Simulation summary

tantalum niobium oxide (TaNbO$_{4}$) in C2/m by DFT (r2SCAN) → density ρ 6.90 g/cm3, signed distance to the hull of all other phases (positive above) 59 meV atom⁻¹, atomisation energy per atom 7.08 eV/atom
palladium selenide (Pd$_{2}$Se$_{3}$) in R$\bar{3}$c, (0001) face, film thickness 8.2 Å by DFT (r2SCAN) → E$_{vac}$ − E$_{F}$ 5.38 eV
HfPt2Ni in I4/mmm by rev-vdW-DF2 → volume 15.2 Å3/atom
silver scandium molybdenum oxide (AgScMo$_{2}$O$_{8}$) in P$\bar{3}$m1, mobile electrons by r²SCAN+SOC → thermopower at 900 K for a doping level of 1e+18 cm⁻³ -820 μV K⁻¹, thermopower at 900 K for a doping level of 1e+19 cm⁻³ -621 μV K⁻¹, thermopower at 900 K for a doping level of 1e+20 cm⁻³ -423 μV K⁻¹, thermopower at 900 K for a doping level of 1e+21 cm⁻³ -225 μV K⁻¹
I-Cu$_{2}$WS$_{4}$ by r²SCAN+rVV10 → density ρ 4.96 g/cm3, signed distance to the hull of all other phases (positive above) 39 meV atom⁻¹, atomisation energy per atom 4.66 eV/atom
yttrium magnesium scandium selenide (YMgScSe$_{4}$) in Imma, at 300 kelvin by r²SCAN+rVV10 → median mean free path Λ of thermal energy carriers 97 nm, median group velocity v$_{g}$ of the heat carriers 2.2 km s⁻¹, median lifetime of heat-carrying phonons 38 ps
Ni-Rh-Zn compound NiRh$_{2}$Zn$_{8}$ in Immm by DFT (r2SCAN) → electric field gradient V$_{zz}$ at Ni 0.37 ×10²¹ V/m², EFG asymmetry parameter η at the Ni site 0.85, magnitude of C$_{Q}$(Ni) 1.44 MHz, highest NQR transition frequency for Ni 0.803 MHz, electric field gradient V$_{zz}$ at Rh 5.03 ×10²¹ V/m², EFG asymmetry parameter η at the Rh site 0.63
K$_{0.5}$Ag$_{0.5}$Ta$_{0.5}$Nb$_{0.5}$O$_{3}$/CaZrO$_{3}$ interface on a (001) CaZrO$_{3}$ substrate by a dielectric-dependent hybrid+SOC → VBM of K$_{0.5}$Ag$_{0.5}$Ta$_{0.5}$Nb$_{0.5}$O$_{3}$ relative to CaZrO$_{3}$ 0.700 eV, calculated bandgap of K$_{0.5}$Ag$_{0.5}$Ta$_{0.5}$Nb$_{0.5}$O$_{3}$ 3.090 eV, calculated bandgap of CaZrO$_{3}$ 6.155 eV
beta-Rb$_{2}$C$_{2}$O$_{4}$ by DFT (r2SCAN) → specific heat at constant volume at 298 K 0.529 kJ/(kg K)
Sb$_{3}$O$_{4}$Cl (110) surface in P2/c, Sb termination above O by DFT (r2SCAN) → surface energy per unit area 0.24 J/m²
GeSe in R$\bar{3}$m, at 300 kelvin by r²SCAN+rVV10 → κ$_{lat}$ 5.9 W/m·K, lattice thermal conductivity κ$_{pure}$ of isotopically pure material 6.0 W/m·K, κ$_{ph}$ with boundary scattering for 100 nm grains 4.0 W/m·K, phonon thermal diffusivity 3.5 mm²/s, ρc_v 1.67 MJ/(m³ K), specific-heat-weighted anharmonic phonon linewidth in percent of frequency 1.4 [experiment: GeSe (Pnma): thermal conductivity 2.2 W/(m K) (polycrystal, 300 K)]
Zr$_{3}$PdPt$_{2}$InAl$_{2}$ in Amm2 by DFT (r2SCAN) → imaginary dielectric function ε$_{2}$ (interband only) at 3 eV 13, imaginary dielectric function ε$_{2}$ (interband only) at 5 eV 12